Calculated properties

Task: estimate the r²SCAN result for RbGd(SO4)2 in P2/c.
Answer: Curie Weiss temperature -0.029 K

Q: What does r²SCAN give for Ca4DyO5 in R-3m?
A: The least plasma energy over polarisations is 0.18 eV, the ratio of the second-greatest to the greatest of the three principal plasma energies is 1, the share of sunlight that a flat surface absorbs is 57 %, the transmittance of daylight through a film 10 nm thick is 86 %, the plasmonic quality −ε1/ε2 at 633 nm is 0.00 and the reflectance at 633 nm is 23 %.

Task: estimate the r²SCAN result for ordered Sr0.5Ca1.5NBr in Pm.
Answer: electrons per atom (filled shells, N 2p) 4.9, band centre from the valence band top (filled shells, N 2p) -0.40 eV, electrons per atom (filled shells, Br 4p) 5.7 and band centre from the valence band top (filled shells, Br 4p) -3.97 eV

Task: estimate the r²SCAN+rVV10 result for a KBr (100) (Fm-3m)/GeS (100) (Pnma) junction.
Answer: work of separation 0.290 J/m², shortest distance across 3.28 Å and interface dipole -0.460 eV

Q: What does r²SCAN+rVV10 give for Au2S2Sb in C2/m?
A: The volume is 24 Å³ per atom.

Q: What does r²SCAN+rVV10 give for the (011) surface of HgCN2 in P21/c (ending in Hg over N, C and N)?
A: The outer atoms move out from slab middle (Hg) is -0.81 Å.

Task: estimate the r²SCAN result for ordered Ga1.5Al0.5O3 in P-1.
Answer: density 5.42 g/cm³, energy above competing phases 3 meV/atom and cohesive energy 5.30 eV/atom

Task: estimate the r²SCAN+rVV10 with HSE06 band edges result for a missing Te atom (V_Te) in AgGeInTe4 in I-4.
Answer: unpaired electrons (charge +2) 0.00, unpaired electrons (charge 0) 0.00, unpaired electrons (charge -1) 1 and unpaired electrons (charge -2) 0.00

Q: What does r²SCAN+rVV10 shifted to the HSE06 gap give for C7H7NO4 in Pna21?
A: The refractive index at long wavelengths is 1.79, the electronic permittivity is 3.22, the refractive index at 589 nm is 1.87, the birefringence at long wavelengths is 0.307, the birefringence at 589 nm is 0.346 and the Abbe number is 12.

Task: estimate the r²SCAN result for Ba2InRhSr6 in Fm-3m.
Answer: nearest neighbours (Sr–Rh) 2.96 Å, nearest neighbours (Sr–In) 3.37 Å and nearest neighbours (Ba–Sr) 4.48 Å

Task: estimate the BLYP result for Pt4NiGa in Cmmm (spins ferromagnetic).
Answer: net moment 0.1 μB per atom

Q: What does SevenNet-l3i5 (machine-learned potential) give for MgSc2Se6Si in R-3 (remark: without LO-TO splitting)?
A: The top optical phonon is 309 cm⁻¹.

Task: estimate the r²SCAN result for NSbZr3 in Cmcm.
Answer: energy of formation -1.2 eV per atom

Q: What does r²SCAN give for Fe3Ni4Ga in I4/mmm?
A: The magnetisation μ0M in r2SCAN is 1.43 T, the self-consistent anisotropy field in r2SCAN is -1.49 T, the self-consistent bound on the energy product in r2SCAN is 0 kJ/m³ and the self-consistent magnetic hardness κ in r2SCAN is 0.00.

Q: What does PBEsol give for wolframite-type GaO4Ta (-1% uniaxial strain parallel to [100]) (remark: without LO-TO splitting)?
A: The top optical phonon is 825 cm⁻¹.

Q: What does BEEF-vdW give for NiAs-type PtBi in P63/mmc?
A: The volume is 25 Å³ per atom.
Measurements on it find a volume of 22.13 Å³/atom (diffraction).

Task: estimate the r²SCAN shifted to the HSE06 gap result for ordered Hg0.5Cd0.5O in R-3m.
Answer: refractive index at 589 nm (across c) 2.17 and refractive index at 589 nm (along c) 2.54

Task: estimate the r²SCAN result for NiPd2Sn4 in R-3m.
Answer: bulk modulus 106 GPa

Task: estimate the r²SCAN+rVV10 with HSE06 band edges result for CaI2 on CdPSe3.
Answer: electron barrier from the lower sheet into the upper 1.42 eV

Task: estimate the r²SCAN result for B2CS in I-42d.
Answer: energy of formation -0.2 eV per atom

Q: What does r²SCAN + SOC give for CoFeGa2 in P4/mmm?
A: The orbital moments (spins along c, Co) is 0.040 μB and the orbital moments (spins along a, Co) is 0.042 μB.

Task: estimate the HSE06 result for an Al–F defect pair (Al_Ti–F_O) in rutile O2Ti (remark: sensitive to the host's soft mode).
Answer: binding energy (positive if they attract) (Al_Ti(0) + F_O(+1) → Al_Ti–F_O(+1)) 0.11 eV, binding energy (positive if they attract) (Al_Ti(-1) + F_O(+1) → Al_Ti–F_O(0)) 0.13 eV and binding energy (positive if they attract) (Al_Ti(-1) + F_O(0) → Al_Ti–F_O(-1)) 0.09 eV

Q: What does PET-MAD-S 1.6+D3(BJ) (machine-learned potential) give for LiNaS in F-43m?
A: The energy of formation is -1.4 eV per atom.

Q: What does r²SCAN with HSE06 band edges give for a substitutional C impurity at the O site (C_O) in Bi2O10Se3 in C2/c (at (0.02, 0.23, 0.93), Wyckoff 8f, μ_i from equilibrium with the crystal's decomposition phases) (remark: further charges may be stable)?
A: The formation energy with Fermi level in mid gap is 6.17 eV.

Task: estimate the r²SCAN result for AlCu2LaS4 in I222.
Answer: energy of formation -1.3 eV per atom

Task: estimate the r²SCAN + SOC result for Fe2Rh3Si in Cmmm.
Answer: magnetic anisotropy field 0.20 T, magnetic hardness parameter 0.28, bound on the energy product 157 kJ/m³ and spin magnetisation 1.21 T

Q: What does r²SCAN+rVV10 give for C18H10F2N2O in P-1?
A: The energy above hull is 324 meV/atom, the cohesive energy is 5.47 eV/atom and the density is 1.55 g/cm³.

Q: What does r²SCAN+rVV10 give for AgSe3SrTm in P21/m?
A: The mean Bader charge (Ag) is 0.12 e, the mean Bader charge (Sr) is 1.53 e, the mean Bader charge (Tm) is 1.90 e and the mean Bader charge (Se) is -1.18 e.

Task: estimate the r²SCAN+rVV10 and r²SCAN result for I2O2Pb3 in Pnma.
Answer: mean longitudinal polar phonon 24 meV

Task: estimate the r²SCAN result for alpha-Na2S2 in P-62m.
Answer: mean longitudinal polar phonon 30 meV

Task: estimate the HSE06 result for CaPd3Sc2 in P4/mmm.
Answer: bulk modulus 80 GPa

Q: What does r²SCAN give for the (010) face of BNi3 in Pnma (spin-paired calculation)?
A: The surface energy is 2.7 J/m².